First-principles data

With DFT-HSE06, we obtain for O10 Sr4 Ti3 (I4/mmm) a calculated smallest direct band-gap energy Eg,dir of 3.73 eV, a calculated fundamental gap including spin–orbit effects of 3.38 eV, a ρ of 5.10 g/cm^3 and a decomposition energy (negative if stable) of -1 meV atom⁻¹. Experimentally, O10 Sr4 Ti3 (I4/mmm) has a band gap of 3.39 eV (film, 49.3 nm, in the basal plane, ellipsometry and reflectivity).
With DFT-HSE06, we obtain for Be13 P6 Si2 (I4̄3m) a calculated smallest direct band-gap energy Eg,dir of 0.96 eV.
With DFT-HSE06, we obtain for Ag6MgMo10O33 (P1) a calculated smallest direct band-gap energy Eg,dir of 1.51 eV.
With DFT-HSE06, we obtain for Cl6 In1 K2 Rb3 (C2/m) a calculated smallest direct band-gap energy Eg,dir of 4.37 eV and a calculated fundamental gap including spin–orbit effects of 4.23 eV.
With DFT-HSE06, we obtain for Ho1 Na1 O12 P4 (P2₁/c) (remark: 4f levels left out) a calculated smallest direct band-gap energy Eg,dir of 7.70 eV.
With r²SCAN+U, we obtain for Mn8 O29 Sr16 (P1) a calculated smallest direct band-gap energy Eg,dir of 1.61 eV.
Calculations on C11H14ClN3O2S (P-1) with DFT-HSE06 yield a calculated smallest direct band-gap energy Eg,dir of 4.32 eV and a calculated fundamental gap including spin–orbit effects of 4.32 eV.
With B3LYP, we obtain for Al2 Os1 (I4/mmm) a calculated smallest direct band-gap energy Eg,dir of 2.32 eV.
Calculations on F1 Pr1 S1 (P4/nmm) with DFT-HSE06 (remark: 4f levels left out) yield a calculated smallest direct band-gap energy Eg,dir of 2.16 eV and a calculated fundamental gap including spin–orbit effects of 2.08 eV. When F1 Pr1 S1 (P4/nmm) is measured, the optical gap is 2.6 eV (tetragonal, PbFCl type, diffuse reflectance).
Calculations on LiTl2CoF6 (Immm) with DFT-HSE06 yield a calculated smallest direct band-gap energy Eg,dir of 2.07 eV and a calculated fundamental gap including spin–orbit effects of 1.96 eV.
Calculations on K1 Sb1 (P2₁/c) with HSE06, corrected for spin-orbit coupling yield a calculated smallest direct band-gap energy Eg,dir of 1.15 eV. In experiments on it, the band gap is 0.9 eV.
Calculations on KTl2F8 (C2/m) with DFT-r2SCAN yield a calculated smallest direct band-gap energy Eg,dir of 1.68 eV and a calculated fundamental gap including spin–orbit effects of 1.59 eV.
Calculations on C5H6OS2 (P21/c) with DFT-HSE06 yield a calculated smallest direct band-gap energy Eg,dir of 4.27 eV and a calculated fundamental gap including spin–orbit effects of 4.19 eV.
With DFT-HSE06, we obtain for C₆H₁₆N₂O₁₀Te₂V₂ (P1̄) a calculated smallest direct band-gap energy Eg,dir of 4.24 eV, a calculated fundamental gap including spin–orbit effects of 4.22 eV and a calculated min. direct gap (incl. SOC) of 4.22 eV.
With DFT-HSE06, we obtain for Cs2 Cu2 Hg1 S2 Se1 (Cmcm) a calculated smallest direct band-gap energy Eg,dir of 1.01 eV.
Calculations on Mg1 Nb2 O4 (Pnnm) with DFT-HSE06 yield a calculated smallest direct band-gap energy Eg,dir of 2.28 eV, a calculated fundamental gap including spin–orbit effects of 2.18 eV, a ρ of 5.89 g/cm^3 and a decomposition energy (negative if stable) of -8 meV atom⁻¹.
With DFT-HSE06, we obtain for Ba1 F8 La1 Rb2 (I4̄m2) a calculated smallest direct band-gap energy Eg,dir of 0.26 eV.
With r²SCAN+rVV10, we obtain for C₁₃H₁₄F₂N₆O₂ (P1̄) a calculated smallest direct band-gap energy Eg,dir of 4.47 eV.
Calculations on RbSrErBr6 (P-31c) with DFT-HSE06 (remark: 4f levels left out) yield a calculated smallest direct band-gap energy Eg,dir of 5.97 eV.
With HSE06+D3, we obtain for Mo5 S36 Se6 W4 (P3) a calculated smallest direct band-gap energy Eg,dir of 2.31 eV, a calculated fundamental gap including spin–orbit effects of 2.17 eV, a ρ of 4.06 g/cm^3 and a decomposition energy (negative if stable) of 60 meV atom⁻¹.
With DFT-r2SCAN, we obtain for BaLaCuS3 (Pnma) a calculated smallest direct band-gap energy Eg,dir of 1.28 eV.
With r²SCAN+rVV10, we obtain for F4 H6 N2 Sn1 (P2₁/c) a calculated smallest direct band-gap energy Eg,dir of 5.92 eV and a calculated fundamental gap including spin–orbit effects of 5.92 eV.
With HSE06+D3, we obtain for Ag1 As1 In1 O5 (P1̄) a calculated smallest direct band-gap energy Eg,dir of 2.41 eV and a ρ of 6.25 g/cm^3.
Calculations on Li1 Na3 S6 U2 (C2/m) with DFT-HSE06 yield a calculated smallest direct band-gap energy Eg,dir of 2.35 eV.
Calculations on As1 Bi3 S3 Te3 (R3m) with DFT-HSE06 yield a calculated smallest direct band-gap energy Eg,dir of 0.40 eV and a calculated fundamental gap including spin–orbit effects of 0.00 eV.
Calculations on weissbergite (TlSbS₂) (on the r2SCAN+rVV10 structure) with G0W0 from HSE06 yield a calculated smallest direct band-gap energy Eg,dir of 2.30 eV. In the lab, it shows a smallest direct gap of 1.69 eV (300 K, reflectivity).
With DFT-HSE06, we obtain for H13 N3 O8 S2 (C2/c) a calculated smallest direct band-gap energy Eg,dir of 7.49 eV and a calculated fundamental gap including spin–orbit effects of 7.47 eV.
With DFT-HSE06, we obtain for Cr1 In1 Mg1 O4 (P4₁22) a calculated smallest direct band-gap energy Eg,dir of 4.13 eV.
With DFT-HSE06, we obtain for Ag1 Ca1 Cl4 Cs1 (P2₁/m) a calculated smallest direct band-gap energy Eg,dir of 5.02 eV and a calculated fundamental gap including spin–orbit effects of 4.94 eV.
With DFT-HSE06, we obtain for Ag2 F6 Te1 (P4₂/mnm) a calculated smallest direct band-gap energy Eg,dir of 4.44 eV, a calculated fundamental gap including spin–orbit effects of 3.92 eV and a calculated min. direct gap (incl. SOC) of 4.32 eV.
Calculations on AgBi3Ge6O18 (P1) with DFT-HSE06 yield a calculated smallest direct band-gap energy Eg,dir of 2.13 eV.
With DFT-HSE06, we obtain for La4 O4 S3 (Amm2) a calculated smallest direct band-gap energy Eg,dir of 3.39 eV and a calculated fundamental gap including spin–orbit effects of 3.39 eV.